Ta4FeRu3 in I4/mmm by r2SCAN => electronic density of states at the Fermi level N(EF) 0.66 per eV per atom
monoclinic AlNbO4 by r2SCAN => dimensionless Fröhlich coupling strength for electrons 3.11, polaron binding energy E_pol (electron) 300 meV, hole–LO-phonon Fröhlich coupling αh 4.37, h⁺ polaron binding energy 432 meV, effective longitudinal optical phonon frequency 93 meV
Au5AgSb in P4/mmm, no. 123, -4.5% biaxial strain in the (100) plane by SCAN+rVV10 => volume per atom 18.5 Å³ per atom
V4AlSn in P4/mmm, 119Sn Mössbauer spectrum by r2SCAN => δ(Sn) relative to CaSnO3 or SnO2 1.61 mm/s, ΔEQ(Sn) 1.03 mm/s, tin electric field gradient (Vzz) -12.4 ×10²¹ V/m², Sn quadrupolar asymmetry parameter ηQ 0.00
MgRhPd6 in P4/mmm, no. 123 by r2SCAN => electronic density of states at the Fermi level N(EF) 0.92 per eV per atom
VTeI in P2_1/m, no. 11 by HSE06 => calculated energy band gap 1.00 eV
Ti6VGa in Amm2, no. 38 by r2SCAN => 4p orbital population per Ga atom (occupied states) 2.9, Ga 4p-band center vs. EF (occupied states) -2.47 eV
VO2F in Pbcm, no. 57 by r2SCAN+rVV10 => energy above the hull (EAH) 44 meV/atom, crystal binding energy relative to isolated atoms 5.51 eV atom⁻¹, mass per unit volume 3.03 g cm⁻³
Cmcm TiSi2(001) on P63/mmc CuAlO2(10-10) by r2SCAN+rVV10 (remark: this method failed a lab check: work of separation) => work of interfacial separation 1.00 J/m^2
TiRhP in P-62m, no. 189 by r2SCAN => volume per atom 13.7 Å³ per atom
amorphous Si57La23Ta20 oxide by a learned potential => ρ_mass 4.272 g cm⁻³, total atom concentration 66.241 atoms/nm³, average cation coordination number 4.995
C4H8AgN3S in P2_1/m, no. 11 by HSE06 => calculated energy band gap 4.74 eV
C14H24Si2 in C2/m by r2SCAN+rVV10 (remark: doubtful) => harmonic mean of the directional hole effective masses 2.716 m_e
a-Te33.33O66.67, As_Te, mean over sites by HSE06 (remark: this method missed its lab check; a learned potential made the glass) => vertical charge transition level above the VBM, charge 0 to +1 0.10 eV, vertical trap depth below the conduction band edge for q = 0 → +1 3.81 eV, vertical charge transition level above the VBM, charge 0 to -1 2.48 eV, vertical trap depth below the conduction band edge for q = 0 → -1 1.44 eV
BaZnIn4 in Cmcm, no. 63 by r2SCAN => plasma frequency ωp 4.57 eV, root-mean-square Fermi velocity 7.67 ×10⁵ m/s, bulk resistivity × electron mean free path 19.2 ×10⁻¹⁶ Ω m², smallest intraband plasma frequency 3.79 eV, largest principal value of ωp 5.15 eV, best-axis ρλ 15.9 ×10⁻¹⁶ Ω m²
FePd2 in Pnma, no. 62 by PET-OMat-S (machine-learned potential) => G_Hill 47.79 GPa, polycrystalline Young's modulus (Hill) 129.3 GPa, isotropic Poisson ratio (VRH) 0.353, longitudinal wave velocity of the polycrystalline aggregate 4.530 km s⁻¹, vt (polycrystal) 2.159 km s⁻¹, Debye temperature (elastic) 296.4 K
rutile VO2(110) surface, 6.4 Å film by PBEsol => surface energy σ 0.36 J/m^2
K3NpMo2O10 in P-1 by r2SCAN+U => mean Bader charge on potassium atoms 0.88 e, mean Bader charge on neptunium atoms 2.72 e, mean Bader charge on molybdenum atoms 2.73 e, mean Bader charge on oxygen atoms -1.08 e
ordered Ta0.5Nb0.5Mo3 in P4/mmm, no. 123 by HSE06 (remark: without LO-TO splitting) => highest phonon wavenumber at q = 0 (without LO–TO splitting) 272 cm^-1
Cs2Hg3Cl8 in C2/m by r2SCAN+rVV10 => minimum Hg–Cl interatomic distance 2.34 angstrom, minimum Cs–Cl interatomic distance 3.42 angstrom
YMgIr2Ga2 in P-3m1, no. 164 by r2SCAN => bulk modulus B0 121 GPa
FrTi2Br7 in P21/m by r2SCAN+U+rVV10 => energy above the hull (EAH) 0.0 meV/atom, mass per unit volume 4.64 g cm⁻³, ΔEf with SOC -1.583 eV atom⁻¹
AgAlS2 in P-4m2, no. 115, at 0.5 GPa by PBEsol => volume per atom 20.5 Å³ per atom; vs experiment: AgAlS2 (P3m1) at ambient pressure: volume 18.14 Å³/atom (diffraction)
amorphous 44.9Ta2O5–21.7BaO–18.8ZrO2–14.5GeO2 (mol%) by r2SCAN+rVV10 (remark: a learned potential made the glass) => mean Z*_Ba 2.92 e, mean Z*_Ge 3.75 e, mean Z*_O -2.35 e, mean Z*_Ta 5.73 e, mean Z*_Zr 5.25 e
V3WSi2C6 in P3m1, no. 156, P3m1 order with 0% unlike pairs by r2SCAN (remark: doubtful: the average over energy may be far from the value at the Fermi level itself, and can even change the other way) => average DOS within approximately ±0.4 eV of the Fermi level 0.468 states/eV per atom
K3CaIrO6 in R-3c, no. 167 by r2SCAN => Curie transition temperature 89 K, mean-field ordering temperature 124 K, θCW 124 K, magnon band width 63 meV
La(CO3)F in P-62m, holes by r2SCAN with spin–orbit coupling => Seebeck coefficient (1e+18 cm⁻³ doping, 300 K) 777 μV/K, Seebeck coefficient (1e+19 cm⁻³ doping, 300 K) 579 μV/K, Seebeck coefficient (1e+20 cm⁻³ doping, 300 K) 382 μV/K, Seebeck coefficient (1e+21 cm⁻³ doping, 300 K) 190 μV/K
Sc2ON in R-3m, no. 166 by r2SCAN => formation energy -2.77 eV atom⁻¹
HfNiPtZn in I-4m2 by r2SCAN => 3d orbital population per Zn atom (occupied states) 9.9, Zn 3d-band center vs. EF (occupied states) -7.75 eV
Y3Rh8Zn in R3m by r2SCAN => energy width ΔE of the hyperbolic window 0.00 eV, average interband dielectric loss factor ε″ over the 800–2500 nm band 60
Al3B2P5 in Imm2, no. 44 by r2SCANh => calculated energy band gap 1.39 eV
AgCoF4 in Cmmm, no. 65 by MS-B86bl (remark: not the ground state) => largest local spin magnetic moment μ_spin 3.105 Bohr magnetons